| Compound | Symmetry | Case | Theory | Average volume per atom [Å^3/atom] | measured |
|---|---|---|---|---|---|
| ScRuRhSi2 | I-4m2, No. 119 | - | DFT-r2SCAN | 15.5 | - |
| CaLaSn6 | P4/mmm, No. 123 | - | DFT-r2SCAN | 27.1 | - |
| SrCaAg | Cmcm, No. 63 | - | DFT-PBEsol | 32.5 | - |
| AgCuAl2 | I-4m2, No. 119 | - | DFT-PBEsol | 14.7 | - |
| Al0.508Ag0.492 | Fm-3m, No. 225 | random solid solution | DFT-r2SCAN | 16.4 | - |
| Rb2VBr6 | Immm, No. 71 | - | r2SCAN+U+rVV10 | 30.7 | - |
| Ni7GeAs2 | I4/mmm, No. 139 | - | DFT-PBEsol | 12.2 | - |
| Pt3Sn2Bi | Cmcm, No. 63 | - | DFT-r2SCAN | 21.2 | - |
| CdTeSe2 | P2_1, No. 4 | non-spin-polarized | HSE06+D3 | 30.1 | - |
| Hf2WB6 | P6/mmm, No. 191 | - | DFT-r2SCAN | 9.5 | - |
| Cu3GeS4 | P-43m, No. 215 | - | r2SCAN+rVV10 | 20.1 | Cu3GeS4 (C2/c): volume 28.57 Å³/atom (296 K, diffraction) |
| TlIn4I5 | R-3m, No. 166 | - | r2SCAN+rVV10 | 41.0 | - |